First-principles data

| Compound | Space group | System | experimental value | Theory | Remark | Result |
|---|---|---|---|---|---|---|
| Pb2S3Sr | Immm, no. 71 | - | - | r²SCAN+rVV10 shifted to the HSE06 gap | - | refractive index n along [100] at λ = 589 nm 3.29; b-axis refractive index at 589 nm 4.00; index of refraction for c-polarized light (589 nm) 3.33 |
| SrSnV2O8 | C2/c | electrons | - | r²SCAN + SOC | - | Seebeck coefficient α for a doping density of 1e+18/cm³ at 900 K -792 μV/K; Seebeck coefficient α for a doping density of 1e+19/cm³ at 900 K -594 μV/K; Seebeck coefficient α for a doping density of 1e+20/cm³ at 900 K -395 μV/K; Seebeck coefficient α for a doping density of 1e+21/cm³ at 900 K -192 μV/K |
| F6RbRh | R-3, no. 148 | - | - | DFT-r2SCAN | - | electron DOS effective mass 19 mₑ; CB effective density of states at 300 K 2.1e+21 per cm³; spacing of the two lowest conduction bands in the spin channel of the CBM 0.00 eV; hole mass 46 mₑ; DOS effective mass m*_DOS (holes) 26 mₑ; NV (300 K) 3.4e+21 per cm³ |
| Cu2O (red copper oxide) | Pbcm, no. 57 | - | Cu2O (Pn-3m): volume 12.96 Å³/atom (diffraction) | r²SCAN+U+rVV10 | - | mean atomic volume 12.6 A^3/atom |
| Ba2Se3Zn | Pnma, no. 62 | (0 0 1) surface plane, outermost layer Zn, subsurface Se, from the bulk band edges | - | DFT-HSE06 | - | surface EA 3.13 eV |
| Pt(NH3)2(OH)Cl·H2O | P21/c | - | - | r²SCAN+rVV10 | - | electron effective mass along a 1.8 mₑ; b-axis electron effective mass 4.4 mₑ |
| delafossite CuTaN2 | R-3m | - | - | DFT-r2SCAN | - | electron effective mass in the ab plane 0.39 mₑ; electron effective mass me* along the c direction 0.49 mₑ |
| GaPt2Sc2 | Immm, no. 71 | Si_Ga center, 1 in 6 | - | r²SCAN+D3(BJ)-ATM+SOC | doubtful: it includes the strain energy of another functional's geometry | substitution energy E_sub -0.01 eV |
| HfPdAg | I4mm | - | - | rMS-RPBEl | - | ΔHf -0.53 eV atom⁻¹ |
| CaLaPd6 | P-6m2, no. 187 | - | - | DFT-r2SCAN | - | NN Pd–Pd separation 2.82 angstrom; minimum Ca–Pd interatomic distance 2.96 angstrom; minimum La–Pd interatomic distance 2.97 angstrom |
| AgB9BaO15 | R3c, no. 161 | - | - | DFT-r2SCAN | - | energy above the convex hull 0.0 meV per atom; cohesive energy per atom 6.53 eV atom⁻¹; crystallographic density Dx 3.04 g/cc |
| Ag2HgI4 | I-4 | - | Ag2HgI4 (I-4): band gap 2.45 eV (nanostructure, diffuse reflectance) | DFT-HSE06 | - | calculated E_gap 2.20 eV |
| BaMgOSr2 | P4/mmm, no. 123 | - | - | r²SCAN+rVV10 | - | spectral width of the hyperbolic regime 0.00 eV; average interband contribution to Im(ε) in the 800–2500 nm range 17 |
| Cl6CuTl2V | P-3m1, no. 164 | - | - | r²SCAN+U+rVV10 shifted to the HSE06 gap | - | long-wavelength refractive index 2.12; ε_inf 4.51; refractive index n (λ = 589 nm) 2.05; double refraction at long wavelengths 0.103; birefringence at 589 nm 0.641; absorption threshold for vertical transitions at α = 1 μm⁻¹ 1.76 eV |
| HfMn2P2 | I4/mmm | (100) surface, 7.6 Å film | - | DFT (LDA) | - | magnetic moment per atom 0.22 μB/atom |
| Mg4BeSe2Te3 | Imm2 | - | - | MACE-MPA-0 (machine-learned potential) | - | ΔHf -0.91 eV atom⁻¹ |
| InAs (indium monoarsenide) | - | - | longitudinal speed of sound 4.35 km/s, transverse speed of sound 2.35 km/s, Debye temperature 251 K (zincblende, calorimetric, low-temperature limit) | LAK | - | speed of sound for longitudinal waves 4.16 km s⁻¹; transverse sound velocity 2.35 km s⁻¹; θD 249 K |
| As4Se8Si | F-43m, no. 216 | Vac_As center | - | r²SCAN+rVV10 with HSE06 band edges | further charges may be stable | ZPL of the conduction-band-to-defect transition (initial charge state -2) 0.51 eV; relaxation energy E_rel (electron capture, initial charge -2) 0.55 eV; ⟨ħω⟩ (e⁻ capture, initial q = -2) 18 meV; lower limit of the Huang-Rhys parameter for electron capture at q = -2 29.8; classical CC-diagram barrier to nonradiative electron trapping by a defect of charge -2 0.00 eV |
| Ag2CuPS4 | I-4 | - | - | rSCAN | - | electron effective mass m* 0.23 mₑ |
| Ga5Pd5Y2 | Pmmm, no. 47 | - | - | DFT-r2SCAN | - | G-modulus 48.7 GPa; E-modulus 129 GPa; ν 0.33; crystallographic density Dx 8.43 g/cc; bulk modulus 124 GPa; universal anisotropy index A^U 0.09 |
| AlGa | Pm-3m, no. 221 | - | - | MACE-MPA-0 (machine-learned potential) | - | ΔHf 0.07 eV atom⁻¹ |
| CuBC4N4 (copper(I) tetracyanoborate) | P-43m, no. 215 | - | - | DD-r²SCANH | - | calculated E_gap 6.34 eV |
| TlSe-type GaInTe2 | I4/mcm, no. 140 | +2% biaxial strain in the (110) plane | - | HISS | - | mean atomic volume 31.5 A^3/atom |
| Cu2MgSnS4 (copper magnesium tin sulfide) | I-42m, no. 121 | - | - | DFT-r2SCAN | - | ΔHf -0.73 eV atom⁻¹ |
| 4H-carborundum | P63mc, no. 186 | Mg_Si–O_i complex | - | DFT-r2SCAN | - | transition level ε(+1/0) measured from the VBM 0.08 eV; transition level ε(0/-1) measured from the VBM 0.65 eV; transition level ε(-1/-2) measured from the VBM 2.01 eV |
| MoTe2/phosphorene vdW heterojunction | - | - | - | r²SCAN+rVV10 | - | binding energy per unit area 18.92 meV/Å^2; vertical distance between the layers 3.64 angstrom; dipole-induced potential step at the interface -0.124 eV |
| AlO8Te2V | P21/c, no. 14 | - | band gap 2.9 eV (UV-vis diffuse reflectance) | MS2 | - | calculated minimum direct band gap 2.95 eV |
| La2MoO6 | I41/acd | Zr on La's site, in the growth that favours it most | - | r²SCAN with HSE06 band edges | further charges may be stable | defect formation energy at the valence band maximum (q = +1) -1.92 eV; defect formation energy at the valence band maximum (q = 0) 1.04 eV |
| Hf3O10Sr4 | I4/mmm, no. 139 | -0.5% biaxial strain in the (110) plane | - | MACE-MPA-0 (machine-learned potential) | - | strain energy per atom 0.632 meV per atom; average of the two in-plane principal stresses (tension taken as positive) -1.383 GPa |
| FeB2 | Pnma | - | - | DFT-PBEsol | - | ΔHf -0.39 eV atom⁻¹ |
| BeSe2Zn | I-42d, no. 122 | F_Se center, in the growth that favours it most | - | r²SCAN with HSE06 band edges | - | defect formation energy at the valence band maximum (q = +1) 0.43 eV; defect formation energy at the valence band maximum (q = 0) 2.75 eV; defect formation energy at the valence band maximum (q = -1) 4.40 eV; defect formation energy at the valence band maximum (q = -2) 8.37 eV; defect formation energy at the valence band maximum (q = -3) 11.96 eV |
| Cr2Cu5O18P4 | C2/m, no. 12 | - | - | r²SCAN+U | - | energy above the convex hull 0.0 meV per atom; crystallographic density Dx 4.37 g/cc |